Calculated properties

[PET-OMat-S (machine-learned potential)] Fe3CoNi12 (P4/mmm): ΔHf = -0.06 eV atom⁻¹
[r²SCAN] Bi6MoO12 (R-3): ΔHf = -1.48 eV atom⁻¹
[r2SCAN+SOC] AlTi4N3 (P6_3/mmc) (remark: The undoped crystal's own electrons and holes change the coefficient by 10 μV/K or more up to 10²¹ per cm³ at 300 K, up to 10²¹ at 600 K and up to 10²¹ at 900 K, and the second set's often at heavier doping and lower temperature too. Those values, of which some even have their sign reversed, hang on the overlap, and on giving electrons and holes the same relaxation time. r2SCAN can close a real gap. HSE06 gives these bands no gap): undoped electrical conductivity over relaxation time along the a axis at room temperature = 53 ×10¹⁸ per Ω m s, undoped electrical conductivity over relaxation time along the a axis at 600 K = 66 ×10¹⁸ per Ω m s, undoped electrical conductivity over relaxation time along the a axis at 900 K = 79 ×10¹⁸ per Ω m s
[r²SCAN] Rb2TeO2F4 (C2/m): average ε∞ = 2.325, polarization-averaged long-wavelength refractive index = 1.525
[r²SCAN] CaTm2S4 (Pnma), 300 K: lattice heat conductivity = 3.6 W/(m K), isotopically pure lattice thermal conductivity = 3.7 W/(m K), lattice thermal conductivity κL for 100 nm grains = 2.3 W/(m K), thermal diffusivity of the lattice = 2.2 mm²/s, heat capacity at constant volume (Cv) = 1.67 MJ/(m³ K), heat-capacity-weighted anharmonic phonon linewidth as a percentage of frequency = 1.7
[revPBE] LiYF4 (I4_1/a): shear modulus (isotropic average) = 31.0 GPa, isotropic Young's modulus = 81.0 GPa, Poisson's ratio of a randomly oriented polycrystal = 0.307, c11 = 109 GPa, c12 = 42.5 GPa, c13 = 49.0 GPa [experimental value: shear modulus 32 GPa, Young's modulus 75 GPa, Poisson's ratio 0.32, C11 121 GPa (tetragonal, single crystal, 298 K), C12 60.9 GPa (ultrasonic), C13 52.6 GPa (tetragonal, single crystal, 298 K)]
[r²SCAN] Sr3Ni6As4P2 (Immm): average Sr Bader charge = 1.40 e, average Ni Bader charge = 0.00 e, average As Bader charge = -0.74 e, average P Bader charge = -0.62 e
[r²SCAN] BaYZn3GaO7 (P63mc): Ga–O nearest-neighbor distance = 1.84 Å, Zn–O nearest-neighbor distance = 1.92 Å, Y–O nearest-neighbor distance = 2.23 Å, Ba–O nearest-neighbor distance = 2.82 Å
[r²SCAN] Cu5Ga (R32): interband imaginary permittivity ε″ at 0.5 eV = 51, interband imaginary permittivity ε″ at 0.75 eV = 13, interband imaginary permittivity ε″ at 1 eV = 36, interband imaginary permittivity ε″ at 1.25 eV = 33, interband imaginary permittivity ε″ at 1.5 eV = 29, interband imaginary permittivity ε″ at 2 eV = 8.1
[r²SCAN] corundum-type Mg4Ta2O9, self-localized hole: energy gain of the trapped state over the delocalized state = 0.86 eV, Et − Ev = 2.28 eV, energy cost of the lattice distortion = 1.42 eV, hopping energy barrier E_hop = 0.32 eV
[r2SCAN+rVV10] MnPt (001) [P4/mmm] deposited on ZnSe (100) [F-43m]: shortest distance across the interface = 2.48 Å, dipole-induced potential shift at the interface = -1.75 eV
[r2SCAN with HSE06 band edges] monoclinic Cu2GeS3 (Cc), N on S's site, site 4a at 0.38 0.08 0.13, in the growth that favours it most: formation energy (EF = Eg/2) = 1.88 eV
[r²SCAN] TaSiO4 (P321): ΔHf = -2.91 eV atom⁻¹
[r²SCAN] 27R-SiC (R3m): largest eigenvalue of κ_lat (r2SCAN, phonon BTE, T = 300 K) = 398.86 W/(m K)
[r2SCAN+rVV10] monolayer arsenene on Sn(100): rigid work of separation = 0.397 J/m^2, monolayer–substrate separation = 3.137 Å, contact work function = 4.141 eV
[evGW0@r2SCAN] LiIn5S4Se4 (P-42m), +2% uniaxial strain along [110], other dimensions held: calculated smallest direct gap = 2.317 eV
[r²SCAN] Rb2AuBr (R-3m): hole effective mass (harmonic mean over directions) = 3.265 m0
[r2SCAN+rVV10] Rb2KVS4 (Pmmn): cell volume per atom = 30.0 Å³ per atom
[PET-OMat-S (machine-learned potential)] Ba2LiAuAs2 (P-6m2), +2% biaxial strain in the (10-10) plane: lowest q = 0 optical phonon frequency ν_opt (minus sign if imaginary) = 55.48 cm⁻¹
[r2SCAN+rVV10 shifted to the HSE06 gap] C18H10Cl2N2O2 (P-1): refractive index at 589 nm for light polarized at 24° to a = 1.65, real part of the refractive index at 589 nm with the electric field 44° off the b axis = 2.24, 589 nm refractive index for polarization 30° off the c-axis = 3.90
[r²SCAN] Y3Mg3PdCuZn (P-6): interband imaginary permittivity ε″ at 0.5 eV = 89, interband imaginary permittivity ε″ at 0.75 eV = 49, interband imaginary permittivity ε″ at 1 eV = 30, interband imaginary permittivity ε″ at 1.25 eV = 24, interband imaginary permittivity ε″ at 1.5 eV = 22, interband imaginary permittivity ε″ at 2 eV = 18
[r²SCAN] Ba2AgO2F (R-3m) (remark: without LO-TO splitting): top zone-centre optical mode = 535 cm⁻¹
[r²SCAN] MgZrAu4 (C2/m): calculated fundamental gap including spin–orbit effects = 0.00 eV
[r2SCAN+rVV10] Nb2Se3 (10-1) [P2_1/m] deposited on Pd2B (010) [Pnnm]: work per unit area to separate the interface into two free surfaces = 1.05 J/m^2, shortest distance across the interface = 2.46 Å, contact potential difference Φ(Nb2Se3) − Φ(Pd2B) = 0.262 eV